Simulation summary

| formula | symmetry | system | measured | theory | remark | result |
|---|---|---|---|---|---|---|
| BaCs$_{2}$Br$_{4}$ | I-42d, no. 122 | - | - | r2SCAN | - | bulk elastic modulus 18 GPa |
| PaBa$_{2}$Rb$_{3}$O$_{6}$ | C2/m, no. 12 | - | - | r2SCAN | - | ΔE$_{f}$ -2.7 eV atom⁻¹ |
| Sr2LaGaO5 | Fmmm | holes | - | HSE06 with spin–orbit coupling | - | maximum PF/τ at 300 K 13 ×10¹⁰ W/(m K² s); maximum PF/τ at 600 K 37 ×10¹⁰ W/(m K² s); maximum PF/τ at 900 K 54 ×10¹⁰ W/(m K² s) |
| Nb$_{3}$Sc$_{11}$O$_{24}$ | P1, no. 1 | electrons | - | r2SCAN with spin–orbit coupling | The electrons are so heavy that they may hop rather than move in bands, which the calculation assumes | Seebeck coefficient at 600 K and a carrier concentration of 1e+18 cm⁻³ -759 uV/K; Seebeck coefficient at 600 K and a carrier concentration of 1e+19 cm⁻³ -560 uV/K; Seebeck coefficient at 600 K and a carrier concentration of 1e+20 cm⁻³ -362 uV/K; Seebeck coefficient at 600 K and a carrier concentration of 1e+21 cm⁻³ -161 uV/K |
| PaTl$_{5}$S$_{6}$ | C2/m, no. 12 | - | - | r2SCAN+rVV10 | - | density of states at the Fermi energy 0.57 per eV per atom |
| Pb2MoO5 | C2/m | - | band gap = 4.25 eV (single crystal, optical absorption edge) | r2SCAN | - | calculated energy gap 3.1 eV |
| NaIBr$_{6}$ | P-1, no. 2 | - | - | MGGAC | doubtful | hole eff. mass (directional harmonic avg.) 0.812 m_0 |
| orthorhombic CuGeO$_{3}$ | - | - | highest zone-centre phonon = 879 cm⁻¹ (Raman scattering) | PBEsol+U | without LO-TO splitting | top zone-centre optical mode 837 cm-1 |